Simulation summary

* Ni₂Te₃O₈ [C2/c, #15]: r2SCAN+U mass per unit volume 5.64 g/cc, E_compound − E_competing phases -19 meV atom⁻¹
* HfSc3Ni2 [Fmm2]: PBEsol+DMFT maximum long-time d-shell magnetic moment in the paramagnetic phase 0.067 Bohr magnetons, largest instantaneous d-electron local moment 1.032 Bohr magnetons, quasiparticle mass renormalization 1.050
* β-cadmium diphosphide: HSE06+D3 calculated E_gap 2.13 eV [measured: band gap = 2.02 eV (single crystal, 293 K)]
* C10H18O7 [P21]: r2SCAN+rVV10 electron effective mass along the b axis 4.5 m₀, me*[100] 9.7 m₀
* a-Ge₄₄Se₃₇Sb₁₉: r2SCAN with HSE06's shift (remark: a learned potential made the glass) real part of the refractive index at 1550 nm 4.228
* amorphous Hf71Zr19Si10 oxynitride with 32% N: r2SCAN+rVV10 (remark: a learned potential made the glass) mass density ρm 8.343 g/cc, Young's modulus of elasticity 152.762 GPa, cation coordination number (mean) 5.853, average bond length 2.100 angstrom, energy of formation -2.942 eV atom⁻¹
* C₂₀H₁₄O₂ [P1̄, #2], v(H), site 2i at 0.46 0.85 0.29: r2SCAN+rVV10 with HSE06 band edges number of unpaired electrons (q = +1) 0.00, number of unpaired electrons (q = 0) 1, number of unpaired electrons (q = -1) 0.00
* C₂₀H₁₆N₄O₁₆Yb₂ [P1̄, #2]: HSE06 hybrid DFT calculated smallest direct gap 3.37 eV
* Y₄Ga₁₂Ge [Im3̄m, #229]: r2SCAN meta-GGA unscreened free-carrier plasma energy ħω_p 4.54 eV, first (lowest) plasmon energy 14.11 eV, −ε1/ε2 at 633 nm 0.58, solar-weighted absorptance of an optically thick sample 28 %, T_lum (film thickness 10 nm) 15 %, average interband ε₂ between 800 and 2500 nm 66
* CuNpCl5 [C2/c]: r2SCAN+rVV10 formation energy relative to the convex hull 72 meV atom⁻¹, crystal binding energy relative to isolated atoms 3.95 eV atom⁻¹, mass per unit volume 4.03 g/cc, E_form (SOC) -1.713 eV atom⁻¹
* PtV₂Te₆ [C2/m, #12]: r2SCAN+rVV10 calculated fundamental gap including spin–orbit effects 0.00 eV
* CaSnB₁₂ [Fm3̄m, #225]: r2SCAN meta-GGA energy offset between the first and second valence bands 1.25 eV